Values from experiment

composition	unit-cell volume (lab-measured) [Å³]
BaC2O5N4H6 (P21/c, Z = 4, 200 K, diffraction)	771.9
C2ON5 (P212121, Z = 8, 100 K, diffraction)	786.8
HgAl2S4 (I-4, 14 atoms per cell)	306.3
Pt(NH3)4PtCl4 (Magnus green salt, tetragonal, P4/mnc, 44 atoms per cell)	529.2